First-principles data

[DFT (PBEsol)] A15 V3Si in Pm-3n: E_form = -0.52 eV per atom; vs lab value: formation enthalpy = -36 kcal/mol (298 K)
[DFT-LDA] VCoCu (100) surface in I4mm, thickness t = 7.5 Å: net magnetization = 0.21 μB per atom
[DFT (PBEsol)] Ac2Ni2Cl in P-6m2: room-temperature resistivity = 68.5 μΩ cm
[PET-OMAD-S (machine-learned potential)] Cd2SSe in P3m1: bulk elastic modulus = 55 GPa
[DFT (PBE)] MgAuIn in F-43m: net magnetization = 0.00 μB per atom
[DFT (PBEsol)] orthorhombic BaTiO3, (010) plane strained biaxially by -1%: lowest zone-centre optic mode frequency (negative when imaginary) = 101.5 cm^-1, mean clamped-ion dielectric constant = 6.120, n_∞ (orientational average) = 2.474; vs lab value: unstrained BaTiO3 (P4mm): electronic permittivity = 5.76 (square of refractive index); unstrained BaTiO3 (orthorhombic, Amm2): refractive index = 2.395 (at 589 nm, least principal value)
[DD-r²SCANH with spin-orbit coupling] SbB2O4F in P31: theoretical VBM–CBM gap = 6.94 eV
[DFT (PBEsol)] antifluorite Na2S in Fm-3m: Voigt–Reuss–Hill shear modulus = 18.30 GPa, aggregate Young's modulus Y (VRH) = 45.49 GPa, elastic stiffness c11 = 55.42 GPa, elastic stiffness c12 = 16.58 GPa, elastic stiffness c44 = 17.58 GPa; vs lab value: C11 = 81.4 GPa (antifluorite), C12 = 33.4 GPa (antifluorite), C44 = 21.3 GPa (antifluorite)
[DFT (PBE)] Li2TaNbS6 in Pmc21, W_Ta, on 1 of 4 sublattice sites (remark: doubtful): net magnetic moment of the simulation cell (spin only) = 0.109 μB, maximum local spin moment = 0.034 μB
[DFT (PBEsol)] GaN, (0001) plane strained biaxially by -1.5%: volume = 11.1 A^3/atom; vs lab value: unstrained GaN (P63mc): volume = 11.52 Å³/atom (diffraction)
[r²SCAN+rVV10] Cs2MgH4 in C2/m: ρ_calc = 3.07 g/cm³, cohesive energy (E_coh) = 2.15 eV per atom
[r2SCAN meta-GGA] Pd3Be in Pnma: net magnetization = 0.00 μB per atom
[DFT-LDA] Si, external pressure of 1.5 GPa: mean clamped-ion dielectric constant = 13.30, n_∞ (orientational average) = 3.647, n_e − n_o = 0.000; vs lab value: Si (Fd-3m) at ambient pressure: refractive index = 3.5 (typical value); Si (cubic, Fd-3m) at ambient pressure: electronic permittivity = 11.7
[r2SCAN meta-GGA] Li7Pt2As3 in P3m1: ρ_calc = 6.65 g/cm³, cohesive energy (E_coh) = 3.30 eV per atom, electronic density of states at the Fermi level N(E_F) = 0.22 per eV per atom
[DFT (PBE)] BaPdTe in P63mc: ρ_calc = 6.40 g/cm³, decomposition energy ΔE_d (compound minus competing phases) = 121 meV per atom, cohesive energy (E_coh) = 3.76 eV per atom
[r²SCAN+rVV10] K2CuAuBr6 in I4/m, no spin: ρ_calc = 4.66 g/cm³, cohesive energy (E_coh) = 2.85 eV per atom
[HSE06 hybrid DFT] Sr2Cu2PdO4Cl2 in I4/mmm: theoretical VBM–CBM gap = 2.77 eV
[r²SCAN+rVV10] SiSe in Cmcm: net magnetization = 0.00 μB per atom
[PET-OMAD-S (machine-learned potential)] CdHgSSe in P3m1: lowest zone-centre optic mode frequency (negative when imaginary) = 26.63 cm^-1
[r²SCAN+rVV10] Ge4AsTe5 in Imm2: ρ_calc = 6.26 g/cm³, cohesive energy (E_coh) = 3.20 eV per atom, electronic density of states at the Fermi level N(E_F) = 0.27 per eV per atom
[HSE06 hybrid DFT] NaAl(CO3)2 in C2/c: theoretical smallest direct gap = 7.07 eV
[DFT (PBEsol)] rorisite (CaFCl) in P4/nmm: lowest zone-centre optic mode frequency (negative when imaginary) = 139.9 cm^-1, directionally averaged lattice thermal conductivity κ_L at 300 K = 3.251 W/(m·K), lattice thermal conductivity perpendicular to the c axis at 300 K = 3.911 W/(m·K), phonon thermal conductivity along the c-axis at 300 K = 1.930 W/(m·K), direction-averaged lattice contribution to the thermal conductivity at 300 K with every element isotopically pure = 3.284 W/(m·K)
[r2SCAN meta-GGA] Gd2Ir6Be11 in R-3m: ρ_calc = 11.30 g/cm³, cohesive energy (E_coh) = 5.41 eV per atom, electronic density of states at the Fermi level N(E_F) = 0.13 per eV per atom
[DFT (PBEsol)] hcp Sn: density of states N(E) averaged over approximately E_F ± 0.2 eV = 0.514 states/eV per atom, intraband plasma frequency ω_p (isotropic average) = 10.34 eV, basal-plane Drude plasma energy ħω_p = 10.26 eV, c-axis Drude plasma frequency = 10.48 eV, direction-averaged resistivity scaling figure of merit (ρ_0λ) = 6.800 10⁻¹⁶ Ω m², in-plane ρλ product = 6.911 10⁻¹⁶ Ω m²